AlAsO4 (I-4, 12 atoms per cell, diffraction) by measurement -> unit cell volume 159.4 Å³, or 13.29 Å³ per atom
EuO (fcc, Fm-3m, 8 atoms per cell, 298 K) by measurement -> unit cell volume 136 Å³, or 17.00 Å³ per atom
BAs (zinc blende, F-43m, 8 atoms per cell) by measurement -> unit cell volume 109.1 Å³, or 13.63 Å³ per atom
FeSn2 (C16, I4/mcm, 12 atoms per cell) by measurement -> unit cell volume 227.9 Å³, or 19.00 Å³ per atom
Au (fcc, Fm-3m, 4 atoms per cell) by measurement -> unit cell volume 67.92 Å³, or 16.98 Å³ per atom
SrP2Pt6 (Pa-3, Z = 4, 296 K, diffraction) by measurement -> unit cell volume 608.5 Å³, or 16.90 Å³ per atom
Cs3Tb2Br9 (Cs3Tl2Cl9 type, R-3c, hexagonal axes, Z = 6, Guinier powder diffraction) by measurement -> unit cell volume 3137 Å³, or 37.35 Å³ per atom
TiN (NaCl type, Fm-3m, 8 atoms per cell, 298 K, 50.0 at.% N) by measurement -> unit cell volume 76.28 Å³, or 9.53 Å³ per atom
SrTh2Se5 (P21/c, Z = 4, 113 K, diffraction) by measurement -> unit cell volume 852.4 Å³, or 26.64 Å³ per atom
Pd3Sn (L1_2, Pm-3m, 4 atoms per cell) by measurement -> unit cell volume 62.85 Å³, or 15.71 Å³ per atom
CH2O2N (P-1, Z = 8, 100 K, diffraction) by measurement -> unit cell volume 476.8 Å³, or 9.93 Å³ per atom
Ga3Rh (P42/mnm, Z = 4, powder XRD) by measurement -> unit cell volume 274.1 Å³, or 17.13 Å³ per atom
CH (P-4n2, Z = 32, 35 K, diffraction) by measurement -> unit cell volume 541.9 Å³, or 8.47 Å³ per atom
Tm2O3 (C-type (cubic Mn2O3 type), Ia-3, 80 atoms per cell) by measurement -> unit cell volume 1143 Å³, or 14.29 Å³ per atom
Rb2Cd5As4 (Cmcm, Z = 4, 200 K, diffraction) by measurement -> unit cell volume 1180 Å³, or 26.81 Å³ per atom
Fe4N (γ', Pm-3m, Z = 1) by measurement -> unit cell volume 54.18 Å³, or 10.84 Å³ per atom
LaBrO (P4/nmm, 6 atoms per cell, diffraction) by measurement -> unit cell volume 127.9 Å³, or 21.31 Å³ per atom
FeGa2O4 (spinel, Fd-3m, Z = 8) by measurement -> unit cell volume 584.9 Å³, or 10.44 Å³ per atom
CoSb2O6 (P-31m, 9 atoms per cell, powder XRD) by measurement -> unit cell volume 103.8 Å³, or 11.54 Å³ per atom
Na3CdSbSe4 (P21/c, Z = 4, 293 K, diffraction) by measurement -> unit cell volume 944.8 Å³, or 26.24 Å³ per atom
ZrC (face-centred cubic, Fm-3m, Z = 4) by measurement -> unit cell volume 101.8 Å³, or 12.73 Å³ per atom
Cs3CeF6 (Fm-3m, Z = 4, diffraction) by measurement -> unit cell volume 979.1 Å³, or 24.48 Å³ per atom
ScGa (Cmcm, 8 atoms per cell, diffraction) by measurement -> unit cell volume 159.9 Å³, or 19.98 Å³ per atom
Sr3Ti2O7 (I4/mmm, 24 atoms per cell, powder, X-ray diffraction) by measurement -> unit cell volume 310.2 Å³, or 12.92 Å³ per atom